First-principles data

[PBEsol] calcite-type gallium borate, -1.6% axial strain in the [0001] direction: softest optical mode frequency at q = 0 (negative if unstable) = 218.4 cm^-1, average κL at 300 K = 18.48 W/m-K, lattice contribution to the thermal conductivity normal to the c axis at 300 K = 18.07 W/m-K, lattice thermal conductivity κL along c at 300 K = 19.28 W/m-K, average lattice thermal conductivity of the isotopically pure crystal at 300 K = 18.80 W/m-K
[PBEsol] CsOs2O6 in Fd-3m: lattice parameter along the a axis = 10.134 Å [lab value: a = 10.149 Å (β-pyrochlore)]
[r2SCAN] CuIrF6 in C2/c: C11 = 65.4 GPa, C12 = 29.3 GPa, C13 = 34.9 GPa, C22 = 69.7 GPa, C23 = 43.1 GPa, C33 = 94.3 GPa
[r²SCAN + spin-orbit coupling] zinc selenate in No. 63, free carriers (electrons): absolute Seebeck coefficient S(T = 300 K) at doping level N = 1e+18 cm⁻³ = -374 uV/K, absolute Seebeck coefficient S(T = 300 K) at doping level N = 1e+19 cm⁻³ = -186 uV/K, absolute Seebeck coefficient S(T = 300 K) at doping level N = 1e+20 cm⁻³ = -55 uV/K
[r2SCAN] HfNiZn2 in No. 63: atomic volume = 15.0 Å³ per atom
[r²SCAN+U+rVV10] CoSb2O3Cl2 in No. 2: principal EFG component Vzz at the Co site = -6.92 ×10²¹ V/m², cobalt electric field gradient (EFG) asymmetry parameter = 0.58, Co quadrupolar coupling constant CQ (absolute value) = 70.3 MHz, frequency of the uppermost Co NQR line = 14.5 MHz
[PBEsol] W2MoTc(311) surface in No. 225: surface energy per unit area = 3.55 J m-2
[r²SCAN+rVV10 with HSE06 band edges] Mg3TeSe2 in No. 9, Li atom occupying a Mg lattice site, Wyckoff position 4a (0.03, 0.24, 0.5) (remark: further charges may be stable): unpaired-spin count for q = 0 = 1, unpaired-spin count for q = -1 = 0.00
[r²SCAN+rVV10] MnSi6 in No. 63 (remark: doubtful: it includes the strain energy of another functional's geometry): formation energy = 0.39 eV/atom
[rev-vdW-DF2] Bi2Hg3S2Cl8 in No. 12: lattice parameter along the a axis = 13.077 Å, lattice constant b = 7.450 Å, unit-cell edge length c = 9.338 Å, angle between the a and c axes = 117.29 ° [lab value: a = 12.938, b = 7.383, c = 9.261 Å (on the paper's own axes)]
[r²SCAN+rVV10] LiTl2TaS4 in No. 5: energy separation between the two highest valence bands = 0.63 eV
[r²SCAN+rVV10 with HSE06 band edges] Ag2SnSe3 in No. 44, Ag antisite on the Sn site: unpaired-spin count for q = 0 = 1